Calculated properties

[r²SCAN+rVV10] tetragonal CsHg2InF6 in #82: total magnetic moment per atom = 0.00 μB/atom
[r2SCAN meta-GGA] rhombohedral RbLi2Re3O12 in #148: electronic part of the relative permittivity (εel) = 2.53, lowest zone-center optical phonon frequency = 10 cm-1, wavenumber of the highest vibrational mode at the Brillouin zone center with TO–LO splitting = 1021 cm-1
[DFT (PBE)] orthorhombic SrPt in #63: cell volume per atom = 27.0 Å³ per atom
[r2SCAN meta-GGA] cubic LuPt2 in #227: cell volume per atom = 18.1 Å³ per atom
[HSE06 hybrid DFT] orthorhombic Mg(OH)F in #31: theoretical lowest direct bandgap = 7.02 eV, density = 2.85 g/cm^3, ΔE vs. competing phases = 12 meV atom⁻¹ [experimental value: Mg(OH)F (phase not stated): density 2.743 g/cm³ (X-ray density, X-ray cell volume)]
[r²SCAN+rVV10] trigonal Cs2NaBiCl6 in #164: min. optical phonon freq. = 27 cm-1, maximum phonon frequency ω_max = 262 cm-1
[PBEsol+U] cubic Ba2ZnTeO6 in #225: K0 = 131 GPa [experimental value: Ba2ZnTeO6 (12-layer polytype, R-3m): bulk modulus 108 GPa (powder, synchrotron X-ray diffraction in a diamond anvil cell with neon)]
[r²SCAN+rVV10] tetragonal CaTeI in #129: total magnetic moment per atom = 0.00 μB/atom
[DFT (PBEsol)] tetragonal GaAlN2 in #123, -1.2% biaxial strain in the (001) plane: C33 = 379.5 GPa, C44 = 253.9 GPa, ΔE vs. the undeformed cell = 3.660 meV atom⁻¹, mean in-plane normal stress in the tension-positive convention = -5.573 GPa, νH = 0.203, longitudinal acoustic velocity (polycrystalline average) = 9.392 km s⁻¹
[PBEsol+DMFT at 600 K] orthorhombic Ba2FeN3 in #64, double counting: following, kelvin: 600: percentage of magnetic-ion-derived states at the poorer edge of the DMFT gap Eg, reported as 0 if Eg is zero or set by a wide band = 0.0 %, site-averaged persistent magnetic moment μ_Fe in DMFT = 1.6 μB
[r2SCAN meta-GGA] tetragonal Li2MgZrO4 in #119: theoretical lowest direct bandgap = 3.87 eV
[a calculation of effective masses (r²SCAN on HSE06+D3's structure, without spin-orbit coupling)] monoclinic YCuTe2 in #10: hole effective mass in the lightest direction = 0.24 mₑ, hole effective mass in the heaviest direction = 0.63 mₑ, splitting between the top two valence bands at the VBM = 0.03 eV, minimum interband spacing to the next-higher band over near-edge electron states = 0.61 eV, minimum splitting between the top two valence bands near the VBM = 0.00 eV, r2SCAN mean effective mass m* of the heavier carrier type = 0.39 mₑ
[r²SCAN+rVV10] monoclinic CuS2 in #5: density = 3.95 g/cm^3, ΔE vs. competing phases = 167 meV atom⁻¹, crystal binding energy relative to isolated atoms = 3.48 eV atom⁻¹ [experimental value: CuS2 (pyrite type, Pa-3): density 4.24 g/cm³]
[r2SCAN meta-GGA] MgV7O8 in C2/m: cell volume per atom = 9.7 Å³ per atom
[r²SCAN+rVV10] tetragonal Tl3CdF5 in #129: E_f = -2.08 eV atom⁻¹
[SevenNet-0 (machine-learned potential)] orthorhombic HfZrMo2N4 in #25, -1% biaxial strain in the (001) plane: cell volume per atom = 11.0 Å³ per atom